Crystal, Space group, System, Method, Remark, ΔH_f [eV per atom], lab value
Sc5Ge3, P6_3/mcm, -, SCAN, -, -0.9, -
BaPdSnS4, I4/mcm, -, r2SCAN meta-GGA, -, -1.0, -
Sc3ZrPt2, Pmc2_1, -, r2SCAN meta-GGA, -, -1.0, -
Co7Ni5, Pmm2, -, MACE-MPA-0 (machine-learned potential), -, 0.0, -
NaPtUS3, Cmcm, -, r2SCAN meta-GGA, -, -1.3, -
full-Heusler Ni2HfSn, Fm-3m, -, LAK, -, -0.3, -
TiTe2, P6_3mc, -, optPBE-vdW, -, -0.7, TiTe2 (P-3m1): formation enthalpy -50.9 kcal/mol
PbSnSTe, Cm, -, r²SCAN+rVV10, -, -0.5, -
LaI2Br, Cmcm, -, r²SCAN+rVV10, -, -1.9, -
ScYAsSb, R3m, -, HSE06 hybrid DFT, -, -1.5, -
LaReCdH6, F-43m, -, r2SCAN meta-GGA, -, -0.3, -
Ba5Mg4Ag, P4/mmm, -, r2SCAN meta-GGA, -, -0.1, -
Al3InPAs3, Cm, -, DFT (PBEsol), -, -0.2, -
K5Ag4TbAu4F32, P4, -, r2SCAN meta-GGA, -, -2.0, -
Cu2SiS3, Fdd2, -, r2SCAN meta-GGA, -, -0.5, -
NiCu6Au5, Cmmm, -, r2SCAN meta-GGA, -, 0.0, -
La2YNi, Cmcm, -, r2SCAN meta-GGA, -, -0.1, -
CaB2ZrS3O3, P1, -, HSE06 hybrid DFT, -, -2.1, -
Li4SrAs2, R-3m, -, mBEEF, doubtful: it includes the strain energy of another functional's geometry, -1.0, -
CrF3, R-3c, -, HSE06 hybrid DFT, -, -3.1, "formation enthalpy -1147 kJ/mol, or -2.971 eV/atom (298.15 K, critical assessment of measured equilibria)"
YRuGaSb3, I4/mmm, -, r²SCAN+rVV10, -, -0.6, -
Cu3ZnO4, P-1, -, r2SCAN meta-GGA, -, -0.9, -
HfRuAl, Cmcm, -, r2SCAN meta-GGA, -, -0.7, -
Rb3KAs2O5, Cm, -, r2SCAN meta-GGA, -, -1.7, -
TaRu3, Pm-3m, -, MS-PBEl, -, -0.2, -
SrPuN2, P6_3/mmc, -, r2SCAN meta-GGA, -, -1.3, -
Pd6CuAuIn2, C2, 1 + 1 superlattice, r²SCAN+SOC, doubtful: it includes the strain energy of another functional's geometry, -0.4, -
SrCaAuN, Cmcm, -, r2SCAN meta-GGA, -, -0.9, -
Tl4PoBr2, I-42d, -, r²SCAN+rVV10, -, -0.6, -
Pd12CuGa3, P4/mmm, -, r2SCAN meta-GGA, -, -0.3, -
In5PSb4, Imm2, -, MS-PBEl, doubtful: it includes the strain energy of another functional's geometry, -0.1, -
C5H9NO3S, P2_12_12_1, -, r²SCAN+rVV10, -, -0.5, -